First-principles data

PET-OMAD-S (machine-learned potential) gives monoclinic ScAlO<sub>3</sub> (scandium aluminum oxide) [P2<sub>1</sub>/m] a wavenumber of the lowest-lying optical phonon at the Brillouin zone centre (negative if imaginary) of 123.7 cm-1, a mean linear thermal expansivity at room temperature of 4.851 10⁻⁶/K, a mean Gruneisen parameter ⟨γ⟩ (300 K) of 0.881, a heat capacity at room temperature under constant pressure of 88.65 J/(mol K) and an absolute entropy at 298.15 K of 72.80 J/(mol K). In experiments on ScAlO3 (Pnma), the linear thermal expansion coefficient is 9 10⁻⁶/K (283 to 1373 K, high-temperature X-ray powder diffraction).

r2SCAN+rVV10 predicts that La3TiSb5 [P63/mcm] has a molar heat capacity at constant volume at 50 K of 103.5 J/(mol K), a molar heat capacity at constant volume at 100 K of 177.3 J/(mol K), a molar heat capacity at constant volume at 200 K of 210.6 J/(mol K), a molar heat capacity at constant volume at 298 K of 217.8 J/(mol K), a molar heat capacity at constant volume at 600 K of 223.2 J/(mol K) and a molar heat capacity at constant volume at 1000 K of 224.1 J/(mol K). In the lab, it shows a heat capacity of 224 J/(mol K) (single crystal, 300 K, relaxation calorimetry).

r2SCAN gives Pd3Bi with Ag on 10 of 24 Pd sites and Al on 2 of 8 Bi sites (remark: it fails the test of stability) a relative volume change upon formation from the pure elements of -10.46 %, a formation enthalpy of -0.2372 eV/atom and a reaction energy for formation from competing phases of 0.0613 eV/atom.

r2SCAN+rVV10 gives hexagonal Ba7 Br2 Cl12 [P-6] a molar heat capacity at constant volume at 50 K of 235 J/(mol K), a molar heat capacity at constant volume at 100 K of 399 J/(mol K), a molar heat capacity at constant volume at 200 K of 485 J/(mol K), a molar heat capacity at constant volume at 298 K of 506 J/(mol K), a molar heat capacity at constant volume at 600 K of 519 J/(mol K) and a molar heat capacity at constant volume at 1000 K of 523 J/(mol K).

r2SCAN, harmonic, at constant volume gives Be2TeSe [I-42d] an isochoric heat capacity at 298 K from r2SCAN harmonic lattice dynamics of 81.2 J/(mol K).

r2SCAN gives TiTa6Sn [Amm2] a hull distance of 75 meV/atom, an atomization energy per atom of 7.01 eV atom⁻¹, a total density of states (TDOS) at E<sub>F</sub> of 1.00 per eV per atom, a bare linear specific-heat coefficient γ<sub>b</sub> of 18.88 mJ/(mol K²), a density of 14.22 g/cc and an E<sub>form</sub> (SOC) of -0.052 eV atom⁻¹.

r2SCAN predicts that orthorhombic intermetallic GdPd [Cmcm] has a hull distance of 0.0 meV/atom, an atomization energy per atom of 4.91 eV atom⁻¹, a total density of states (TDOS) at E<sub>F</sub> of 0.66 per eV per atom, a bare linear specific-heat coefficient γ<sub>b</sub> of 3.12 mJ/(mol K²) and a density of 9.58 g/cc.

r2SCAN predicts that hexagonal intermetallic TiCrNi<sub>6</sub> [P-6m2] has a hull distance of 34 meV/atom, an atomization energy per atom of 4.71 eV atom⁻¹, a total density of states (TDOS) at E<sub>F</sub> of 0.94 per eV per atom, a bare linear specific-heat coefficient γ<sub>b</sub> of 17.76 mJ/(mol K²) and a density of 8.39 g/cc.

r2SCAN gives monoclinic La<sub>2</sub>CuRhO<sub>6</sub> (lanthanum copper rhodium oxide) [P2<sub>1</sub>/m] a hull distance of 0.0 meV/atom, an atomization energy per atom of 5.75 eV atom⁻¹, a total density of states (TDOS) at E<sub>F</sub> of 0.38 per eV per atom, a bare linear specific-heat coefficient γ<sub>b</sub> of 8.9 mJ/(mol K²) and a density of 7.37 g/cc.

r2SCAN gives orthorhombic Ti<sub>3</sub>Co<sub>4</sub>Ge<sub>4</sub> (titanium cobalt germanide) [Immm] a hull distance of 53 meV/atom, an atomization energy per atom of 4.85 eV atom⁻¹, a total density of states (TDOS) at E<sub>F</sub> of 0.43 per eV per atom, a bare linear specific-heat coefficient γ<sub>b</sub> of 11.1 mJ/(mol K²) and a density of 7.39 g/cc.

PBEsol+DMFT gives Mo3Hg [Pm-3n] an electronic specific heat coefficient C<sub>el</sub>/T of 7.184 mJ/(mol K²).

r2SCAN+rVV10 gives non-crystalline Ga<sub>2</sub>O<sub>3</sub>-ZnO (molar ratio 90.5:9.5) (remark: a learned potential made the glass) a lattice vibrational entropy at room temperature of 2.30 k_B per atom and a zero-point vibrational energy of 71.0 meV/atom.

r2SCAN predicts that monoclinic intermetallic Sr<sub>2</sub>NiSn<sub>2</sub> [C2/m] has a hull distance of 85 meV/atom, an atomization energy per atom of 3.50 eV atom⁻¹, a total density of states (TDOS) at E<sub>F</sub> of 0.63 per eV per atom, a bare linear specific-heat coefficient γ<sub>b</sub> of 7.40 mJ/(mol K²), a density of 5.59 g/cc and an E<sub>form</sub> (SOC) of -0.553 eV atom⁻¹.

r2SCAN predicts that monoclinic Sr<sub>2</sub>FePtO<sub>6</sub> (strontium iron platinum oxide) [P2<sub>1</sub>/c] has a hull distance of 37 meV/atom, an atomization energy per atom of 5.06 eV atom⁻¹, a total density of states (TDOS) at E<sub>F</sub> of 0.61 per eV per atom, a bare linear specific-heat coefficient γ<sub>b</sub> of 14.4 mJ/(mol K²), a density of 7.15 g/cc and an E<sub>form</sub> (SOC) of -1.985 eV atom⁻¹.

r2SCAN+U predicts that monoclinic InWO<sub>2</sub> (indium tungsten oxide) [C2/m] has a molar heat capacity at constant volume at 50 K of 26.0 J/(mol K), a molar heat capacity at constant volume at 100 K of 45.2 J/(mol K), a molar heat capacity at constant volume at 200 K of 71.2 J/(mol K), a molar heat capacity at constant volume at 298 K of 84.0 J/(mol K), a molar heat capacity at constant volume at 600 K of 95.2 J/(mol K) and a molar heat capacity at constant volume at 1000 K of 98.0 J/(mol K).

r2SCAN predicts that monoclinic Cu<sub>3</sub>S<sub>2</sub> (copper sulfide) [Cm] has a hull distance of 22 meV/atom, an atomization energy per atom of 3.76 eV atom⁻¹, a total density of states (TDOS) at E<sub>F</sub> of 0.49 per eV per atom, a bare linear specific-heat coefficient γ<sub>b</sub> of 5.75 mJ/(mol K²) and a density of 5.27 g/cc.

r2SCAN, quasi-harmonic to first order, at constant pressure, with the electrons' part, if any predicts that half-Heusler TiNiSb has a C<sub>P</sub> (r²SCAN, T = 300 K) of 73.5 J/(mol K).

r2SCAN+U gives orthorhombic Mg<sub>2</sub>VO<sub>3</sub> (magnesium vanadium oxide) [Immm] a lattice vibrational entropy at 50 K of 1.2 J/(mol K), a lattice vibrational entropy at 100 K of 10.2 J/(mol K), a lattice vibrational entropy at 200 K of 48.0 J/(mol K), a lattice vibrational entropy at 298 K of 87.6 J/(mol K), a lattice vibrational entropy at 600 K of 177.0 J/(mol K) and a lattice vibrational entropy at 1000 K of 250.2 J/(mol K).

r2SCAN+rVV10 gives orthorhombic Sc<sub>2</sub>Te<sub>3</sub> (scandium telluride) [Immm] a molar heat capacity at constant volume at 50 K of 52.0 J/(mol K), a molar heat capacity at constant volume at 100 K of 92.0 J/(mol K), a molar heat capacity at constant volume at 200 K of 114.5 J/(mol K), a molar heat capacity at constant volume at 298 K of 120.0 J/(mol K), a molar heat capacity at constant volume at 600 K of 123.5 J/(mol K) and a molar heat capacity at constant volume at 1000 K of 124.5 J/(mol K).

r2SCAN+rVV10 predicts that monoclinic Ba<sub>3</sub>Cu<sub>2</sub>Sb<sub>4</sub> (barium copper antimonide) [C2/m] has a hull distance of 38 meV/atom, an atomization energy per atom of 3.73 eV atom⁻¹, a total density of states (TDOS) at E<sub>F</sub> of 0.009 per eV per atom, a bare linear specific-heat coefficient γ<sub>b</sub> of 0.18 mJ/(mol K²), a density of 6.02 g/cc and an E<sub>form</sub> (SOC) of -0.830 eV atom⁻¹.

r2SCAN gives LuAu3Al7 [R-3c] a hull distance of 6 meV/atom, an atomization energy per atom of 4.14 eV atom⁻¹, a total density of states (TDOS) at E<sub>F</sub> of 0.18 per eV per atom, a bare linear specific-heat coefficient γ<sub>b</sub> of 4.7 mJ/(mol K²), a density of 8.18 g/cc and an E<sub>form</sub> (SOC) of -0.560 eV atom⁻¹.

r2SCAN gives orthorhombic N3 O1 Zr4 [Cmmm] a molar heat capacity at constant volume at 50 K of 21.6 J/(mol K), a molar heat capacity at constant volume at 100 K of 70.4 J/(mol K), a molar heat capacity at constant volume at 200 K of 132.0 J/(mol K), a molar heat capacity at constant volume at 298 K of 161.6 J/(mol K), a molar heat capacity at constant volume at 600 K of 188.8 J/(mol K) and a molar heat capacity at constant volume at 1000 K of 195.2 J/(mol K).

PBEsol+DMFT gives tetragonal Ga1 Ge1 Ru2 [P4/mmm] an electronic specific heat coefficient C<sub>el</sub>/T of 6.088 mJ/(mol K²).

r2SCAN+rVV10 predicts that tetragonal SrMgBiF (strontium magnesium bismuth fluoride) [P4/nmm] has a lattice vibrational entropy at 50 K of 20.8 J/(mol K), a lattice vibrational entropy at 100 K of 55.2 J/(mol K), a lattice vibrational entropy at 200 K of 109.6 J/(mol K), a lattice vibrational entropy at 298 K of 146.0 J/(mol K), a lattice vibrational entropy at 600 K of 213.6 J/(mol K) and a lattice vibrational entropy at 1000 K of 264.4 J/(mol K).

r2SCAN+rVV10 predicts that monoclinic Br1 Nd1 S1 [P2<sub>1</sub>/c] has a lattice vibrational entropy at 50 K of 17.1 J/(mol K), a lattice vibrational entropy at 100 K of 45.0 J/(mol K), a lattice vibrational entropy at 200 K of 86.4 J/(mol K), a lattice vibrational entropy at 298 K of 114.0 J/(mol K), a lattice vibrational entropy at 600 K of 164.7 J/(mol K) and a lattice vibrational entropy at 1000 K of 202.5 J/(mol K).

r2SCAN+rVV10, harmonic, at constant volume gives monoclinic ZrMo<sub>2</sub>O<sub>8</sub> (zirconium molybdenum oxide) [C2/m] an isochoric heat capacity at 298 K from r2SCAN harmonic lattice dynamics of 204 J/(mol K). As measured, ZrMo2O8 (cubic, Pa-3) has a heat capacity of 210.06 J/(mol K) (298.15 K).

r2SCAN gives NaCrPu2N4 [Cmcm] a hull distance of 79 meV/atom, an atomization energy per atom of 4.81 eV atom⁻¹, a total density of states (TDOS) at E<sub>F</sub> of 0.39 per eV per atom, a bare linear specific-heat coefficient γ<sub>b</sub> of 7.28 mJ/(mol K²), a density of 8.38 g/cc and an E<sub>form</sub> (SOC) of -1.067 eV atom⁻¹.

r2SCAN predicts that Fe4Rh2Pd2Pt [C2/m] has a hull distance of 95 meV/atom, an atomization energy per atom of 4.96 eV atom⁻¹, a total density of states (TDOS) at E<sub>F</sub> of 0.59 per eV per atom, a bare linear specific-heat coefficient γ<sub>b</sub> of 12.51 mJ/(mol K²), a density of 11.22 g/cc and an E<sub>form</sub> (SOC) of -0.134 eV atom⁻¹.

r2SCAN gives cubic intermetallic PuIn<sub>3</sub> [Pm-3m] a hull distance of 0.0 meV/atom, an atomization energy per atom of 3.04 eV atom⁻¹, a total density of states (TDOS) at E<sub>F</sub> of 0.69 per eV per atom, a bare linear specific-heat coefficient γ<sub>b</sub> of 6.56 mJ/(mol K²), a density of 9.72 g/cc and an E<sub>form</sub> (SOC) of -0.416 eV atom⁻¹. As measured, PuIn3 (Pm-3m) has a density of 9.9 g/cm³ (partially ordered AuCu3 type, X-ray).

r2SCAN predicts that orthorhombic intermetallic Pd<sub>8</sub>AgAl<sub>2</sub> [Immm] has a hull distance of 47 meV/atom, an atomization energy per atom of 4.34 eV atom⁻¹, a total density of states (TDOS) at E<sub>F</sub> of 0.42 per eV per atom, a bare linear specific-heat coefficient γ<sub>b</sub> of 10.8 mJ/(mol K²) and a density of 10.07 g/cc.

PBEsol+DMFT predicts that cubic intermetallic MoMn<sub>2</sub>Al [Fm-3m] ((001) biaxial strain, ε = -4.5%) has an electronic specific heat coefficient C<sub>el</sub>/T of 39.268 mJ/(mol K²).

r2SCAN gives rhombohedral intermetallic BaMg<sub>2</sub>In<sub>4</sub>Ga [R-3m] a hull distance of 144 meV/atom, an atomization energy per atom of 2.47 eV atom⁻¹, a total density of states (TDOS) at E<sub>F</sub> of 0.44 per eV per atom, a bare linear specific-heat coefficient γ<sub>b</sub> of 8.24 mJ/(mol K²) and a density of 5.40 g/cc.